DFT results

ordered Hf₀.₅Ti₁.₅SiC₃ [P3m1, #156]
functional: PBEsol
lowest zone-centre optic mode frequency (negative when imaginary): 29.69 cm-1

TaPtIn [F4̄3m, #216]
functional: LDA
directionally averaged hole effective mass (harmonic mean): 0.232 mₑ

NaTl₃In₂Br₆ [C2/m, #12]
functional: HSE06
calculated band gap E_g: 2.41 eV

Pt2CuGa [I4/mmm]
functional: HSE06
Heyd–Scuseria–Ernzerhof (HSE06) bulk modulus B: 207 GPa
shear modulus (HSE06): 67 GPa
Young's modulus E from the HSE06 hybrid functional: 180 GPa

Sc₃CuZn₂ [P4/mmm, #123]
functional: r²SCAN
average atomic basin volume of scandium from Bader analysis: 12.0 Å³
average atomic basin volume of copper from Bader analysis: 23.3 Å³
average atomic basin volume of zinc from Bader analysis: 24.2 Å³

VPd₆Au [P4/mmm, #123]
functional: r²SCAN
ħω_p: 3.81 eV
root-mean-square Fermi velocity: 2.88 ×10⁵ m/s
product of electrical resistivity ρ and carrier mean free path λ: 11.3 ×10⁻¹⁶ Ω m²
minimum unscreened plasma frequency: 2.59 eV
highest plasma frequency ω_p in any direction: 4.30 eV
product of bulk resistivity and mean free path (ρ_0λ) along the optimal axis: 9.34 ×10⁻¹⁶ Ω m²

KAlF₄ [P2₁/m, #11]
functional: HSE06
calculated minimum direct energy gap: 9.42 eV
calculated band gap in the presence of spin-orbit coupling: 9.42 eV

Mg₄In₇Sn [P1̄, #2]
functional: r²SCAN
ħω_p: 6.47 eV
root-mean-square Fermi velocity: 9.93 ×10⁵ m/s
product of electrical resistivity ρ and carrier mean free path λ: 12.4 ×10⁻¹⁶ Ω m²
minimum unscreened plasma frequency: 6.26 eV
highest plasma frequency ω_p in any direction: 6.58 eV
product of bulk resistivity and mean free path (ρ_0λ) along the optimal axis: 11.8 ×10⁻¹⁶ Ω m²

Si₃N₄(101̄0) [P31c] on a FeP₂(001) [Pnnm] substrate
functional: r2SCAN+rVV10
ideal work of separation (W_sep): 2.35 J m⁻²
shortest interfacial contact distance: 1.69 angstrom
interfacial dipole shift: 1.50 eV

12442-type KCa₂Fe₄As₄F₂
functional: r²SCAN
modulus of rigidity: 30.6 GPa
Young's modulus (Y): 76.8 GPa
negative ratio of transverse to axial strain: 0.25
density: 4.73 g/cm³
inverse volume compressibility: 50.8 GPa
universal anisotropy index A^U: 0.26

AgTaO₃–Y₀.₅La₀.₅ScO₃ heterointerface grown on SrZr₀.₂₅Ti₀.₇₅O₃(001)
functional: a dielectric-dependent hybrid with spin–orbit coupling
valence-band offset (AgTaO3 minus Y0.5La0.5ScO3): 0.676 eV
calculated bandgap of AgTaO₃: 3.28 eV
calculated bandgap of Y0.5La0.5ScO3: 6.35 eV

MoP [P6̄m2, #187], +2% biaxial strain in the (11-20) plane
functional: r2SCAN+D3(BJ)
N(E) within ~0.2 eV of E_F: 0.372 states/eV per atom
average Fermi velocity: 6.401 10⁵ m/s
E(ε) − E(0): 17.44 meV per atom
mean biaxial stress (tension positive): 9.605 GPa

Mg₄Ni₅Sn₆ [R3m, #160]
functional: r²SCAN
imaginary part of the dielectric constant due to interband transitions at 3 eV: 12
imaginary part of the dielectric constant due to interband transitions at 5 eV: 7.1

Pt2Ni3 [I4/mmm]
functional: r²SCAN
net spin moment: 0.62 μB per atom

Li₂O [Pnma, #62], at 8 GPa
functional: CHGNet 0.3.0 (machine-learned potential)
V/N: 7.3 Å³ per atom
expt.: Li2O (Fm-3m) at ambient pressure: volume = 8.22 Å³/atom (diffraction)

Gd₄N₂SeS₂ [C2/m, #12]
functional: r²SCAN
energy above the convex hull: 25 meV per atom
E_coh per atom: 5.90 eV/atom
density: 6.54 g/cm³

B20 FeSi, neutral point defect V(Si), Si-rich
functional: r²SCAN
defect formation enthalpy ΔH_f: 2.28 eV

CsAgCu₂Se₂ [C2/m, #12]
functional: HSE06
calculated minimum direct energy gap: 2.68 eV
calculated band gap in the presence of spin-orbit coupling: 2.56 eV

bertrandite Be₄Si₂O₇(OH)₂
functional: MS2
bulk modulus B_0: 74 GPa
expt.: bulk modulus = 70 GPa (bertrandite, single crystal, isothermal, static compression)

VN(100) [Fm3̄m] on As₂Se₃(010) [P2₁/c]
functional: r2SCAN+rVV10 with HSE06 band edges
remark: this method failed a lab check: a barrier's change between two metals on one substrate
n-SBH: 0.629 eV
p-SBH: 1.34 eV

MnGeF₄ [C2/c, #15]
functional: r2SCAN+U
band-gap shift per unit pressure: 104 meV/GPa
calculated change in band gap per unit volumetric strain: -5.00 eV
calculated dE_g^dir/d ln V: -3.18 eV
normalized volume derivative of the magnetic moment, (V/M)(dM/dV): 0.01
inverse volume compressibility: 48.0 GPa

GaSnO₂ [P3̄, #147]
functional: r2SCAN+rVV10
density: 5.91 g/cm³
decomposition energy ΔE_d (compound minus competing phases): 77 meV per atom
E_coh per atom: 4.68 eV/atom
DOS(E_F): 0.08 per eV per atom

A15 Ta3Ge [Pm-3n]
functional: PBEsol
N(E) within ~0.4 eV of E_F: 0.934 states/eV per atom

ordered Cd₀.₂₅Hg₀.₂₅Zn₀.₅S [I4̄2m, #121], on the lattice of MgHgZn2S4
functional: PBEsol
remark: doubtful
ε(0): 11.3